At the DFT (r2SCAN) level, Ca3Ga3Ge3O14 (P321) shows a volume per atom of 12.4 A^3/atom.
According to r2SCAN+rVV10, orthorhombic Sb₂O₂(SO₄) (P2₁2₁2, No. 18) has a volume per atom of 14.9 A^3/atom.
According to DFT (r2SCAN), Sr3Mn2Cu2As4 (P-3m1) has a volume per atom of 22.7 A^3/atom.
At the DFT (r2SCAN) level, orthorhombic CaCu₁₀In (Pmmm, No. 47) shows a volume per atom of 14.3 A^3/atom.
According to r2SCAN+rVV10, orthorhombic In₁₀RhS₁₀ (Pbam, No. 55) has a volume per atom of 24.3 A^3/atom.
At the DFT (PBEsol) level, triclinic Ba₂Se₃ (P1̄, No. 2) shows a volume per atom of 32.7 A^3/atom.
Experiment gives K4SiO4 (P21/c) a volume of 17.59 Å³/atom (diffraction). According to DFT (r2SCAN), monoclinic K₄SiO₄ (P2₁/c, No. 14) has a volume per atom of 17.5 A^3/atom.
At the r2SCAN+rVV10 level, monoclinic HfMo₂O₈ (C2/c, No. 15) shows a volume per atom of 12.7 A^3/atom.